Measured properties

## C8H18O12U (P-1, Z = 1, 293 K, diffraction)
Experimental results
unit cell volume: 394.6 Å³, or 10.12 Å³ per atom

## Rb2Pd3Se4 (orthorhombic Fddd, layered kagome, Fddd, Z = 8, powder XRD)
Experimental results
unit cell volume: 1907 Å³, or 26.49 Å³ per atom

## C6H5O4NS (P21/c, Z = 4, 190 K, diffraction)
Experimental results
unit cell volume: 747.4 Å³, or 10.99 Å³ per atom

## EuB6 (cubic, Pm-3m, Z = 1)
Experimental results
unit cell volume: 72.51 Å³, or 10.36 Å³ per atom

## W (beta-W type (A15), Pm-3n, 8 atoms per cell)
Experimental results
unit cell volume: 127.3 Å³, or 15.91 Å³ per atom

## Li3VO4 (Pmn21, Z = 2, diffraction)
Experimental results
unit cell volume: 170.4 Å³, or 10.65 Å³ per atom

## PtTe (ZrCl type, R-3m, 12 atoms per cell, monoclinic structure described in idealised rhombohedral symmetry, hexagonal axes)
Experimental results
unit cell volume: 271.8 Å³, or 22.65 Å³ per atom

## Zn13Fe (C2/m, Z = 2, 293 K, diffraction)
Experimental results
unit cell volume: 410.5 Å³, or 14.66 Å³ per atom